Reported measurements

Experiment gives BiTe (P-3m1, 12 atoms per cell, diffraction) a unit cell volume of 407.3 Å³. Experiment gives RbClO4 (cubic KClO4 type, F-43m, Z = 4, form stable above 279 C) a unit cell volume of 456.5 Å³. Experiment gives C16H15N3O6 (P1, 40 atoms per cell, 193 K, diffraction) a unit cell volume of 362 Å³. Experiment gives TiCl3 (C2/m, 16 atoms per cell, diffraction) a unit cell volume of 374.2 Å³. Experiment gives C6H8O5N3Cl (P-1, 46 atoms per cell, 298 K, diffraction) a unit cell volume of 492.1 Å³. Experiments find that Hg3Te2Cl2 (cubic, I213, 28 atoms per cell) has a unit cell volume of 811.1 Å³. Experiments find that FeGe (B20, P213, Z = 4, single crystal) has a unit cell volume of 103.7 Å³. Experiments find that Ni31Si12 (hexagonal, P321, Z = 1, X-ray diffraction) has a unit cell volume of 473.6 Å³. Experiments find that CaAl2Si2O8 (P-1, 52 atoms per cell, diffraction) has a unit cell volume of 668.2 Å³. Experiments find that HgAl2Te4 (chalcopyrite type, tetragonal, I-4, 14 atoms per cell) has a unit cell volume of 434.1 Å³. Experiments find that Nb9PO25 (I-4, Z = 2, diffraction) has a unit cell volume of 931.6 Å³. Experiments find that SnSe (NaCl type, Fm-3m, Z = 4, 298 K) has a unit cell volume of 214.9 Å³. Experiment gives HgS (metacinnabar, F-43m, 8 atoms per cell) a unit cell volume of 200.5 Å³. Experiments find that EuCuSF (P4/nmm, Z = 2, diffraction) has a unit cell volume of 134.8 Å³. Experiment gives SiO2 (C2/m, Z = 32, 340 K, diffraction) a unit cell volume of 1874 Å³. Experiment gives AlTlF4 (P4/mmm, 6 atoms per cell, diffraction) a unit cell volume of 83.01 Å³. Experiments find that Ti(FeGe)6 (P6/mmm, 13 atoms per cell, 300 K, powder neutron diffraction) has a unit cell volume of 173.8 Å³. Experiments find that Au2Ho (CaC2 type, I4/mmm, Z = 2) has a unit cell volume of 120.7 Å³. Experiments find that Na2Ti2Si2O9 (Pbcn, 60 atoms per cell, diffraction) has a unit cell volume of 660.5 Å³. Experiments find that LaSi2Ir2 (I4/mmm, 10 atoms per cell, diffraction) has a unit cell volume of 171.8 Å³. Experiment gives K3Fe6F19 (Cmcm, Z = 8, 294 K, diffraction) a unit cell volume of 3105 Å³. Experiment gives SmI3 (BiI3-type, R-3, hexagonal axes, 24 atoms per cell, 250 K, hexagonal setting, powder XRD) a unit cell volume of 1054 Å³. Experiment gives Ca3TaGa3(SiO7)2 (P321, 23 atoms per cell, single crystal, single-crystal X-ray diffraction) a unit cell volume of 283.8 Å³. Experiment gives PrO (rock salt, Fm-3m, Z = 4, phase prepared at high pressure) a unit cell volume of 127.3 Å³. Experiments find that GaSb (cubic, F-43m, 8 atoms per cell, 300 K) has a unit cell volume of 226.5 Å³. Experiment gives BaNi2As2 (I4/mmm, Z = 2, single crystal, 295 K, single-crystal X-ray diffraction) a unit cell volume of 199.7 Å³. Experiments find that H4PbC2O6 (Pnma, Z = 4, 296 K, diffraction) has a unit cell volume of 569.9 Å³. Experiments find that Ce2O3 (hexagonal, P-3m1, Z = 1, precipitate in Ti alloy) has a unit cell volume of 79.3 Å³. Experiments find that Ca3Al2N4 (C2/c, 36 atoms per cell, 293 K, diffraction) has a unit cell volume of 483 Å³. Experiments find that Fe2VAl (Fm-3m, 16 atoms per cell) has a unit cell volume of 191.1 Å³. Experiments find that H8C2SeN4O4 (P-1, 38 atoms per cell, 293 K, diffraction) has a unit cell volume of 374.8 Å³. Experiment gives MgFe2O4 (spinel, Fd-3m, 56 atoms per cell, polycrystal, quenched from 900 C) a unit cell volume of 586.8 Å³.